First-principles data

Hg4SSeTe2 (I-42m) by PBEsol → ΔHf -0.16 eV atom⁻¹
CsFeInF6 (C2) by r2SCAN+U → ΔHf -2.79 eV atom⁻¹
La4SiSe2S (P2/m) by r2SCAN+rVV10 → ΔHf -2.00 eV atom⁻¹
Zn3Sn (P-1) by r2SCAN → ΔHf 0.12 eV atom⁻¹
SnSiS3 (P2_1/m) by rev-vdW-DF2 → ΔHf -0.58 eV atom⁻¹
Y3Pt (Pnma) by PBEsol → ΔHf -0.69 eV atom⁻¹
Cs2S5O16 (P21) by r2SCAN → ΔHf -1.49 eV atom⁻¹
Co4RuBe20Al4Si (R3m) by r2SCAN → ΔHf -0.33 eV atom⁻¹
Sr4In2N (I4_1/amd) by r2SCAN → ΔHf -0.65 eV atom⁻¹
MnSnBr6 (R-3) by PBEsol → ΔHf -0.77 eV atom⁻¹
reedmergnerite (NaSi3BO8) by vdW-DF3-opt2 → ΔHf -2.77 eV atom⁻¹
C16H22N2O20P4Zn3 (P-1) by r2SCAN+rVV10 → ΔHf -0.92 eV atom⁻¹
AgAu2TeSe3I (Cm) by PBEsol → ΔHf 0.00 eV atom⁻¹
TiTa3Si2C6 (P3m1) by BEEF-vdW → ΔHf -0.03 eV atom⁻¹
Fe2IrB (Cmcm) by r2SCAN → ΔHf -0.18 eV atom⁻¹
Ca3Gd4O9 (R3) by r2SCAN → ΔHf -3.39 eV atom⁻¹
HfRhPdAl (F-43m) by r2SCAN → ΔHf -0.93 eV atom⁻¹
NpSnF6 (Fm-3m) by r2SCAN+U → ΔHf -3.28 eV atom⁻¹
MnAlBO5 (Pnma) by r2SCAN+U → ΔHf -2.52 eV atom⁻¹
RbInAs (C2/m) by r2SCAN+rVV10 → ΔHf -0.56 eV atom⁻¹
AuCuIn2Si4 (P3m1) by r2SCAN → ΔHf 0.31 eV atom⁻¹
potassium tetraperoxoniobate (I-42m) by r2SCAN → ΔHf -1.54 eV atom⁻¹
K2AgCuBr5 (Cmc2_1) by r2SCAN+U+rVV10 → ΔHf -1.10 eV atom⁻¹
LaIr2Zn2 (P4/mmm) by r2SCAN → ΔHf -0.57 eV atom⁻¹
Na2PuSnSe4 (P2/m) by r2SCAN+rVV10 → ΔHf -1.27 eV atom⁻¹
Mn3Sn (P4mm) by MACE-MPA-0 (machine-learned potential) (remark: doubtful) → ΔHf 0.10 eV atom⁻¹
V3C2Si (P6_3/mmc) by r2SCAN → ΔHf -0.60 eV atom⁻¹
Ba4InSbO8 (Cmmm) by r2SCAN → ΔHf -2.56 eV atom⁻¹
thulium trihydride (P6_3/mmc) by PBEsol → ΔHf -0.51 eV atom⁻¹
B2 ScRh by optB88-vdW → ΔHf -1.08 eV atom⁻¹ [observed: formation enthalpy = -189 kJ/mol]
W2MoS6 (Cm) by LDA (remark: doubtful: it includes the strain energy of another functional's geometry) → ΔHf -1.04 eV atom⁻¹
CaZn (Pm-3m) by r2SCAN → ΔHf -0.22 eV atom⁻¹